DFT results

Formula & Space group & Case & lab value & Theory & Theoretical band gap E$_{g}$ [eV] \\
\hline
Y5In4Ga & P4/mmm & - & - & r²SCAN & 0.0 \\
orthorhombic EuIn$_{2}$Se$_{2}$S$_{2}$ & Cccm, No. 66 & - & - & HSE06 & 1.8 \\
rhombohedral GaNbF$_{6}$ & R$\bar{3}$, No. 148 & - & - & GW (G0W0@r2SCAN) & 6.6 \\
ScB12H12 & C2/c & - & - & HSE06 & 2.4 \\
monoclinic Y$_{3}$Ag$_{4}$InTe$_{8}$ & C2/m, No. 12 & - & - & M05 & 1.2 \\
trigonal Zn$_{6}$STe$_{5}$ & P3m1, No. 156 & +1.5% biaxial strain in the (10-10) plane & - & GW (G0W0@PBEsol) & 1.2 \\
FeNb2TeS5 & Cm & - & - & HISS & 0.0 \\
monoclinic Mg$_{5}$CdS$_{6}$ & C2/m, No. 12 & - & - & HSE06 & 3.1 \\
C12H14Br2CdN2 & P21/c & - & - & HSE06 & 4.2 \\
anticotunnite Li$_{2}$O & - & (010) surface, 7.7 Å film & bulk Li2O (Fm-3m): optical gap 6.6 eV (optical absorption) & HSE06 & 3.9 \\
orthorhombic Ba$_{2}$CuS$_{3}$ & Cmcm, No. 63 & - & - & r²SCAN & 0.0 \\
cubic Y$_{2}$O$_{3}$ & - & - & band gap 5.6 eV (approximate) & r2SCANh & 5.5 \\